GGA-PBEsol run on Zr-Co-Ag compound Zr2Co2Ag (space group #71) finished: lowest q = 0 optical phonon frequency ν_opt (minus sign if imaginary) = 110.5 cm-1
r2SCAN+rVV10 with HSE06 band edges run on bulk Janus 3R-MoSeS, S antisite on the Mo site finished: (0/-) CTL above the VBM = 0.63 eV, (0/-) CTL below the CBM = 0.75 eV, (-/2-) CTL above the VBM = 1.15 eV, (-/2-) CTL below the CBM = 0.23 eV
r2SCAN+U+rVV10 run on CsVBr3 (space group P63/mmc) finished: maximum local spin magnetic moment μ_spin within a sphere = 2.54 μB, ΔE (lowest non-altermagnetic order minus lowest altermagnetic order) = -0.6 meV per magnetic atom [measured: ordered moment = 1.87 μB (for V, neutron diffraction)]
BLYP run on Ti-Fe-Ga compound TiFeGa (space group #107) finished: ΔHf = -0.24 eV/atom
r2SCAN meta-GGA run on La-Ni-Pt-Zn compound LaNiPtZn (space group #160) finished: hyperbolic bandwidth = 0.00 eV, average interband dielectric loss factor ε″ over the 800–2500 nm band = 35
HSE06 hybrid DFT run on ZnCdAs2O7 (space group Cc) finished: ΔHf = -1.35 eV/atom
r2SCAN meta-GGA run on bismuth tungsten oxide Bi2W2O9 (space group #60), T/K = 600 finished: median heat-carrier MFP = 1.1 nm, median speed of heat-carrying phonons = 1.9 km s⁻¹, median relaxation time of heat-carrying phonons = 0.75 ps
r2SCAN meta-GGA run on Mg-Mn-Pt compound Mg2MnPt9 (space group #123) finished: orbital-resolved DOS at EF for Mn 3d (eV⁻¹ per Mn atom) = 0.26, orbital-resolved DOS at EF for Pt 5d (eV⁻¹ per Pt atom) = 0.84
HSE06 hybrid DFT run on cobalt aluminum oxide Co5AlO8 (space group #166) finished: magnitude of the largest Co magnetic moment within atomic spheres = 2.48 μB
r2SCAN meta-GGA run on bismuth ruthenium oxide BiRu2O6 (space group #162), (10-12) face, O-terminated, with Ru beneath, from the bulk band edges finished: surface EA = 5.69 eV
r2SCAN + spin-orbit coupling run on lanthanum zinc titanium oxide La2ZnTi2O8 (space group #115), holes finished: largest ratio of power factor to scattering time at 300 K = 12 ×10¹⁰ W/(m K² s), largest ratio of power factor to scattering time at 600 K = 31 ×10¹⁰ W/(m K² s), largest ratio of power factor to scattering time at 900 K = 46 ×10¹⁰ W/(m K² s)
r2SCAN with HSE06 band edges run on lutetium tungsten oxide Lu2WO6 (space group #19), W interstitial (remark: further charges may be stable; From another starting structure this defect rearranged the whole cell, so a lower form exists, its energies are upper limits, and its levels may be wrong) finished: no. of unpaired electrons for defect charge +6 = 0.00, no. of unpaired electrons for defect charge +5 = 1, no. of unpaired electrons for defect charge +2 = 0.00, no. of unpaired electrons for defect charge +1 = 1, no. of unpaired electrons for defect charge 0 = 0.00
r2SCAN+rVV10 run on BaCaTe2 (space group P63/mmc) finished: ΔHf = -1.97 eV/atom
r2SCAN meta-GGA run on V-Fe compound VFe5 (space group #123) (remark: metallic, and in good metals electrons carry most of the heat) finished: B/G = 1.91, longitudinal sound velocity = 5.89 km s⁻¹, S-wave velocity VS = 3.27 km s⁻¹, vm = 3.65 km s⁻¹, Debye temperature (ΘD) = 475 K, κ_min = 1.3 W/(m·K)
r2SCAN meta-GGA run on niobium nitride Nb18N19 (space group #5) finished: crystallographic density Dx = 7.88 g cm⁻³, E_hull (compound itself excluded from the hull) = 59 meV/atom, crystal binding energy relative to isolated atoms = 6.86 eV/atom, DOS(EF) = 0.13 per eV per atom
r2SCAN with HSE06 band edges run on stannite Cu2BeSnS4, S-site vacancy, Δμ at the growth limit of lowest defect ΔHf finished: formation energy (charge 0, Fermi level at VBM) = 1.10 eV, formation energy (charge -1, Fermi level at VBM) = 2.61 eV, formation energy (charge -2, Fermi level at VBM) = 4.07 eV
r2SCAN meta-GGA run on Fe-Ni compound FeNi (space group #227) finished: minimum Fe–Ni interatomic distance = 2.44 Å
r2SCAN meta-GGA run on Ti-Nb-Au compound TiNb6Au (space group #38) finished: crystallographic density Dx = 9.416 g cm⁻³, average nearest-neighbor distance ⟨dNN⟩ = 2.808 Å, length of lattice vector a = 3.349 Å, cell parameter along the b axis = 9.205 Å, lattice parameter c = 9.180 Å, Ti-site bond length averaged over the 14 nearest neighbours = 3.028 Å
HSE06 + spin-orbit coupling run on HgAsP (space group #156), holes finished: 300 K Seebeck coefficient when doped to 1e+18 carriers per cubic centimeter = 550 μV K⁻¹, 300 K Seebeck coefficient when doped to 1e+19 carriers per cubic centimeter = 352 μV K⁻¹, 300 K Seebeck coefficient when doped to 1e+20 carriers per cubic centimeter = 159 μV K⁻¹, 300 K Seebeck coefficient when doped to 1e+21 carriers per cubic centimeter = 48 μV K⁻¹
r2SCAN+U run on TlCrP2O7 (space group #14) finished: mean on-site interatomic force constant (IFC) for Tl = 35 N/m, mean on-site interatomic force constant (IFC) for Cr = 364 N/m, mean on-site interatomic force constant (IFC) for P = 1003 N/m, mean on-site interatomic force constant (IFC) for O = 369 N/m
r2SCAN + spin-orbit coupling run on Cu2BeSiTe4 (space group #121), holes (remark: The undoped crystal's own electrons and holes change the coefficient by 10 μV/K or more up to 10¹⁸ per cm³ at 300 K, up to 10¹⁹ at 600 K and up to 10²⁰ at 900 K, and the second set's often at heavier doping and lower temperature too. Those values, of which some even have their sign reversed, hang on the gap, and on giving electrons and holes the same relaxation time. r2SCAN usually makes a gap too narrow. HSE06 gives these bands a gap of 0.64 eV) finished: 900 K Seebeck coefficient when doped to 1e+18 carriers per cubic centimeter = -14 μV K⁻¹, 900 K Seebeck coefficient when doped to 1e+19 carriers per cubic centimeter = 58 μV K⁻¹, 900 K Seebeck coefficient when doped to 1e+20 carriers per cubic centimeter = 204 μV K⁻¹, 900 K Seebeck coefficient when doped to 1e+21 carriers per cubic centimeter = 102 μV K⁻¹
mTASK run on potassium silver vanadium oxide KAg11V4O16 (space group #61), r2SCAN-optimized structure finished: computed bandgap energy = 1.74 eV
r2SCAN+U run on aluminum iridium vanadium oxide AlIr5V6O24 (space group #35) finished: crystallographic density Dx = 7.65 g cm⁻³, E_hull (compound itself excluded from the hull) = 37 meV/atom
r2SCAN meta-GGA run on Ta-Nb-Mn compound Ta2NbMn3 (space group #123) finished: ħω_p (intraband, unscreened) = 4.69 eV, smallest eigenvalue of the unscreened plasma frequency tensor = 4.58 eV, ħω of the lowest plasmon = 22.23 eV, solar absorptance at zero transmittance = 43 %, luminous transmittance of a 10 nm thick film = 9 %, hyperbolic bandwidth = 0.00 eV